With HSE06@PBE, we obtain for boron nitride (BN) (P-6m2) a calculated band gap of 5.68 eV. Experimentally, it has an optical gap of 6.04 eV (deep-UV cryogenic micro-photoluminescence of the exciton).
Calculations on aluminium antimonide (AlSb) (uniaxially strained by -1.5% along [110]) with HSEsol yield a calculated band gap of 1.64 eV. In the lab, unstrained AlSb (sphalerite, F-43m) shows a band gap of 1.6 eV (298 K).
Calculations on La2MgSi2 (P4/mbm) with r2SCAN+rVV10 yield a calculated band gap of 0.00 eV.
With LDA, we obtain for Au₂AgAl (P-6m2) (pressurized to 0.5 GPa) a calculated band gap of 0.00 eV.
With r2SCAN, we obtain for ZrIrP (P6₃mc) a calculated band gap of 0.00 eV.
With HSE06, we obtain for K2SnAs2 (Ibam) a calculated band gap of 1.72 eV.
With GLLB-SC, we obtain for fluorite CdF2 (Fm-3m) (at 2.5 GPa) a calculated band gap of 6.30 eV. When CdF2 (Fm-3m) at ambient pressure is measured, the band gap is 8.0 eV (approximate value).
Calculations on LiSeH (Cc) with G0W0 with spin-orbit coupling yield a calculated band gap of 5.27 eV.
With GW (G₀W₀@PBE), we obtain for Na₃OCl (Pm-3m) ((001) biaxial strain, ε∥ = +1.5%, ε⊥ = 0) a calculated band gap of 4.01 eV.
Calculations on ordered Nb₀.₂₅Ta₀.₇₅ (P4/mmm) (lattice parameters set to NbMo₃ values) with WC yield a calculated band gap of 0.00 eV.
With HSEsol, we obtain for rock-salt strontium monosulfide a calculated band gap of 3.26 eV. Experiment gives it a band gap of 4.1 eV.
With r2SCAN, we obtain for YGaF₆ (Fm-3m) a calculated band gap of 7.61 eV.